{"compound": "Tl₂In₂TeSe₃", "space_group": "Fmm2, #42", "method": "HSE06 hybrid DFT", "computed Eg [eV]": 1.01}
{"compound": "C2N4O4Te3", "space_group": "C2/c", "system": "-2.4% uniaxial strain along [010]", "method": "HSE06+D3", "computed Eg [eV]": 1.24}
{"compound": "Fr₂LiLuCl₆", "space_group": "Fm3̄m, #225", "method": "HSE06 hybrid DFT", "computed Eg [eV]": 6.77}
{"compound": "Ba₂Lu₂O₅", "space_group": "P4/mmm, #123", "method": "HSE06 hybrid DFT", "computed Eg [eV]": 3.43}
{"compound": "C20H11NO2", "space_group": "C2/c", "method": "r2SCAN+rVV10", "computed Eg [eV]": 2.05}
{"compound": "In₂BiSbS₂", "space_group": "Cm, #8", "system": "-3% uniaxial deformation along [010], cell otherwise fixed", "method": "rVV10", "computed Eg [eV]": 0.43}
{"compound": "C₈H₁₄F₂O₅", "space_group": "P1̄, #2", "method": "HSE06 hybrid DFT", "computed Eg [eV]": 7.61}
{"compound": "Cs₂La₂US₆", "space_group": "C2/m, #12", "method": "HSE06 hybrid DFT", "computed Eg [eV]": 2.72}
{"compound": "K₂Tl₃InBr₆", "space_group": "C2, #5", "system": "under biaxial strain of +0.5% in the (001) plane", "method": "DFT (PBEsol)", "computed Eg [eV]": 2.32}
{"compound": "Ba₃CaFe₂O₉", "space_group": "P6₃/mmc, #194", "method": "HSE06 hybrid DFT", "computed Eg [eV]": 2.73}
{"compound": "Ba₇H₁₂Br₂", "space_group": "P6̄, #174", "method": "HSE06 hybrid DFT", "computed Eg [eV]": 4.40}
{"compound": "Pd3AgAu", "space_group": "C2/m", "method": "HSE06 hybrid DFT", "computed Eg [eV]": 0.00}
{"compound": "Cu2InGaSe2S2", "space_group": "Fmm2", "system": "-2.25% uniaxial strain along [010], other dimensions held", "method": "DFT (PBEsol)", "computed Eg [eV]": 0.15, "experiment": "Cu2InGaSe2S2 (alloy, I-42d): band gap 1.56 eV (nanostructure, 295 K, optical absorption)"}
{"compound": "Si(NH₃)₂F₄", "space_group": "P2₁/c, #14", "method": "HSE06 hybrid DFT", "computed Eg [eV]": 8.87}
{"compound": "In₅AlSb₆", "space_group": "P3m1, #156", "method": "r2SCAN meta-GGA", "computed Eg [eV]": 0.28}
{"compound": "HfTiV₂N₄", "space_group": "R3m, #160", "system": "(112̄0) surface, film thickness 7.5 Å", "method": "HSE06 hybrid DFT", "computed Eg [eV]": 0.00}
{"compound": "CsHgSbTe₃", "space_group": "Cmc2₁, #36", "method": "HSE06 hybrid DFT", "computed Eg [eV]": 0.73}
{"compound": "scheelite-type yttrium vanadate", "space_group": "I4₁/a, #88", "system": "under biaxial strain of -2% in the (100) plane", "method": "HSE06 hybrid DFT", "computed Eg [eV]": 4.30, "experiment": "unstrained YVO4 (I41/amd): band gap 3.8 eV"}
{"compound": "Mo₅Ru", "space_group": "P4/mmm, #123", "system": "fixed Ta₅Ru cell", "method": "r2SCAN+SOC", "computed Eg [eV]": 0.00}
{"compound": "HfV2S6", "space_group": "P-31m", "method": "HSE06+D3(BJ)", "remark": "doubtful", "computed Eg [eV]": 0.32}
{"compound": "FrGdS4", "space_group": "P4/nbm", "method": "HSE06 hybrid DFT", "computed Eg [eV]": 2.07}
{"compound": "Cu3TaSe3S", "space_group": "R3m", "method": "HSE06 hybrid DFT", "computed Eg [eV]": 2.51}
{"compound": "KNaNpSe₃", "space_group": "P2₁/m, #11", "method": "HSE06 hybrid DFT", "computed Eg [eV]": 1.79}
{"compound": "PbSnSe₂", "space_group": "Amm2, #38", "method": "HSE06@PBE", "computed Eg [eV]": 0.80}
{"compound": "NbVCl6", "space_group": "P-31m", "method": "HSE06 hybrid DFT", "computed Eg [eV]": 1.45}
{"compound": "Hf0.75Zr0.25SiO4", "space_group": "I41/amd", "system": "random alloy", "method": "HSE06 hybrid DFT", "computed Eg [eV]": 6.69}
{"compound": "BaPdTe", "space_group": "I4₁md, #109", "method": "DFT (PBEsol)", "computed Eg [eV]": 0.34}
{"compound": "Ti₂NbGeSi₅", "space_group": "C2, #5", "method": "HSE06 hybrid DFT", "computed Eg [eV]": 0.00}
{"compound": "TiNiSi-type YbPdSn", "method": "HSE06 hybrid DFT", "computed Eg [eV]": 0.00}
{"compound": "ordered Hf₀.₅Ti₀.₅Br₃", "space_group": "P3̄1m, #162", "method": "HSE06+D3(BJ)", "remark": "doubtful", "computed Eg [eV]": 1.36}
{"compound": "V9InSn2", "space_group": "P4/mmm", "method": "r2SCAN meta-GGA", "computed Eg [eV]": 0.00}
{"compound": "CrNi6Ag", "space_group": "P4/mmm", "method": "r2SCAN meta-GGA", "computed Eg [eV]": 0.00}